DFT results

Calculations on monoclinic RbLuBeF₆ [P2₁/m, no. 11] with r2SCAN shifted to the HSE06 gap yield a refractive index at 589 nm (at 48° from a) of 1.46, a refractive index at 589 nm (at 24° from c) of 1.47 and a refractive index at 589 nm (along b) of 1.48.
Calculations on CsSrTiI6 [P1] with r2SCAN+U+rVV10 yield a magnetisation of 0.031 T.
With r2SCAN meta-GGA, we obtain for the 99Ru Mössbauer spectrum of tetragonal ZrTa₄Ru₅ [P4/mmm, no. 123] a mean isomer shift against Ru metal of 0.00 mm/s.
Calculations on tetragonal K₂LiScI₂Br₄ [I4/m, no. 87] (-0.75% biaxial strain parallel to (110)) with r2SCAN meta-GGA yield an energy relative to the unstrained cell of 0.391 meV/atom and a mean in-plane stress, positive in tension of -0.265 GPa.
Calculations on orthorhombic Tl₂SnTeSe₅ [Cmc2₁, no. 36] with r2SCAN+rVV10 yield a nearest neighbours (Sn–Se) of 2.48 Å, a nearest neighbours (Te–Se) of 2.49 Å and a nearest neighbours (Tl–Se) of 3.11 Å.
With HSE06 hybrid DFT, we obtain for monoclinic Ba₃SrHf₂Se₆S₂ [C2, no. 5] a calculated band gap of 3.45 eV.
Calculations on orthorhombic YNiCu [Pmma, no. 51] with r2SCAN meta-GGA yield an interband ε2 (3 eV) of 12 and an interband ε2 (5 eV) of 5.0.
With r2SCAN meta-GGA, we obtain for tetragonal ZrPd₅Ge [P4/mmm, no. 123] a colour CIELAB (L*) of 82, a colour CIELAB (a*) of -4, a colour CIELAB (b*) of 2 and a colour CIELAB (C*) of 4.
Calculations on monoclinic Ag₆F₅ [C2/m, no. 12] with r2SCAN meta-GGA yield a shear modulus of 15.4 GPa, a Young's modulus of 43.3 GPa, a Poisson ratio of 0.41, a density of 7.79 g/cm³, a hydrostatic bulk modulus of 74.1 GPa and a universal anisotropy index of 0.69.
Calculations on a (100)-oriented surface of antiperovskite Ti₃TlC with the study of adsorption in HSE06 (starting from r2SCAN's structures) yield an adsorption energy of H by HSE06 of -0.984 eV.
With r2SCAN+rVV10, we obtain for Im3̄m Nb (100) deposited on Cmcm Al₂TiO₅ (011) a shortest distance across of 2.09 Å and an interface dipole of 0.164 eV.
Calculations on orthorhombic CaScHf₂N₄ [Imma, no. 74] with DFT (PBEsol) yield a density of states within about 0.4 eV of the Fermi level of 0.164 states/eV per atom.
Calculations on orthorhombic CeFe₂Al₁₀ [Cmcm, no. 63] with r2SCAN+DMFT at 600 K with a fixed double counting and no 4f levels on trivalent Ce yield a magnetic ions' share of the states at the poorer edge of the gap by DMFT, taken as 0 if there is no gap or a wide band sets it of 0.00 %.
Calculations on orthorhombic La₄Pd₃Al [Pmm2, no. 25] with r2SCAN meta-GGA yield an elastic constant (C44) of 21.0 GPa, an elastic constant (C55) of 9.0 GPa and an elastic constant (C66) of 23.3 GPa.
Calculations on the MoNi₄/GaN (101̄0) metal-semiconductor junction with r2SCAN meta-GGA yield an interface energy of 2.42 J/m².
With r2SCAN with HSE06 band edges, we obtain for N on C's site in Al2CS [I-42d] a transition level above valence band (+1/0) of 2.48 eV and a transition level below conduction band (+1/0) of 0.05 eV.
With DFT (PBEsol), we obtain for NaScTe2 [R-3m] a formation energy of -1.19 eV per atom.
Calculations on hexagonal Hf₂Zr₃TiN₆ [P6̄2m, no. 189] with HSEsol yield a density of states within about 0.4 eV of the Fermi level of 0.225 states/eV per atom.
Calculations on monoclinic FePt (iron platinum) [C2/m, no. 12] with r2SCAN meta-GGA yield a shear modulus of 61.2 GPa, a Young's modulus of 167 GPa, a Poisson ratio of 0.36, a density of 14.9 g/cm³, a hydrostatic bulk modulus of 195 GPa and a universal anisotropy index of 2.4. Experimentally, FePt (P4/mmm) has a shear modulus of 90.5 GPa (293 K, electromagnetic acoustic resonance), a Young's modulus of 237.2 GPa (293 K, electromagnetic acoustic resonance), a Poisson's ratio of 0.31 (293 K, electromagnetic acoustic resonance) and a bulk modulus of 208.1 GPa (293 K, electromagnetic acoustic resonance). Experimentally, FePt (P4/mmm) has a density of 15.5 g/cm³ (equiatomic permanent-magnet alloy).
With r2SCAN meta-GGA, we obtain for orthorhombic LiSnSbS₄ [Imma, no. 74] an energy above hull of 40 meV/atom, a cohesive energy of 3.37 eV/atom, a density of 3.82 g/cm³ and a formation energy with spin-orbit coupling of -0.617 eV/atom.
Calculations on a (001)-oriented surface of monoclinic Be(HCO₃)₂ (beryllium bicarbonate) [C2/c, no. 15] with band alignment in G0W0 (on r2SCAN's bands) yield a surface ionisation energy by G0W0 at the most stable face of 10.60 eV and a surface electron affinity by G0W0 at the most stable face of 0.01 eV.
Calculations on electrons in orthorhombic Ca₂MgAs₂ [Cmc2₁, no. 36] with r2SCAN + spin-orbit coupling yield a Seebeck coefficient at 600 K (doping 1e+18 per cm³) of -504 μV/K, a Seebeck coefficient at 600 K (doping 1e+19 per cm³) of -309 μV/K, a Seebeck coefficient at 600 K (doping 1e+20 per cm³) of -135 μV/K and a Seebeck coefficient at 600 K (doping 1e+21 per cm³) of -59 μV/K.
Calculations on orthorhombic Sr₂AlSbTe₅ [Cmc2₁, no. 36] with r2SCAN+rVV10 and r2SCAN yield an elastic constant (C11) of 75.2 GPa, an elastic constant (C12) of 19.6 GPa, an elastic constant (C13) of 28.8 GPa, an elastic constant (C22) of 50.0 GPa, an elastic constant (C23) of 30.4 GPa and an elastic constant (C33) of 47.5 GPa.
With r2SCAN meta-GGA, we obtain for tetragonal NpIr₂P₂ [P4/nmm, no. 129] a net magnetic moment of 0.00 μB per atom.
With r2SCAN meta-GGA, we obtain for monoclinic Tm₂Mo₂C₃ [C2/m, no. 12] a formation energy of -0.48 eV per atom.
Calculations on tetragonal Ba₃Zr₂Se₇ [I4/mmm, no. 139] with HSE06 hybrid DFT yield a calculated band gap of 0.74 eV.
Calculations on C10H8N2OS2 [P-1] with r2SCAN+rVV10 yield a distance to the next valence band of 0.00 eV.
Calculations on WMo2Se6 [P3m1] with r2SCAN+rVV10 yield a nearest neighbours (Mo–Se) of 2.53 Å and a nearest neighbours (W–Se) of 2.53 Å.
Calculations on orthorhombic Y₂CoSi [Amm2, no. 38] with r2SCAN meta-GGA yield a mean Bader charge (Y) of 1.54 e, a mean Bader charge (Co) of -1.39 e and a mean Bader charge (Si) of -1.69 e.
With r2SCAN+U, we obtain for orthorhombic SmMn₂O₅ [Pbam, no. 55] a distance to the next valence band of its spin of 0.00 eV.
With r2SCAN+rVV10, we obtain for orthorhombic YCrB₄ [Pbam, no. 55] a density of 5.21 g/cm³, an energy above competing phases of -114 meV/atom, a cohesive energy of 6.27 eV/atom and a states at Fermi level of 0.04 per eV per atom. Measurements on it find a density of 5.14 g/cm³ (YCrB4 type).
With r2SCAN+rVV10 shifted to the HSE06 gap, we obtain for monoclinic CsTlHgS₂ [P2/c, no. 13] a refractive index at 589 nm (at 16° from c) of 2.59, a refractive index at 589 nm (at 27° from a) of 2.69 and a refractive index at 589 nm (along b) of 2.88.